formula  symmetry  system  method  result  measured
Cd<sub>3</sub>ZnS<sub>3</sub>Te  P3m1  (11-20)-oriented surface, 8.3 Å film  HISS  calculated lowest direct bandgap 2.723 eV  -
MgInGaO<sub>4</sub>  R3m  -3% biaxial strain in the (0001) plane  DFT-PBEsol  calculated lowest direct bandgap 2.343 eV  -
tetragonal scheelite BiVO<sub>4</sub>  -  -1% uniaxial strain along [001]  DFT-PBEsol  calculated lowest direct bandgap 2.141 eV  -
MgZn<sub>4</sub>O<sub>5</sub>  I4/mmm  +1.5% biaxial strain in the (100) plane  DFT-PBEsol  calculated lowest direct bandgap 2.132 eV  Zn0.8Mg0.2O (alloy, Fm-3m): smallest direct gap = 4.73 eV (film, abstract says band gap)
Cd<sub>4</sub>ZnSe<sub>5</sub>  I-4  -  hybrid DFT (HSE06)  calculated lowest direct bandgap 1.619 eV; reciprocal of the direction-averaged inverse hole effective mass 0.266 m₀  -
Y<sub>2</sub>Hf<sub>2</sub>O<sub>7</sub>  C2/m  -  DFT (r2SCAN)  calculated lowest direct bandgap 5.070 eV  -
Al<sub>3</sub>P<sub>2</sub>Sb  I-4m2  -  DFT (r2SCAN)  calculated lowest direct bandgap 1.511 eV  -
RbKCaSnO<sub>4</sub>  P2/m  +3% biaxial strain in the (001) plane  hybrid DFT (HSE06)  calculated lowest direct bandgap 3.550 eV  -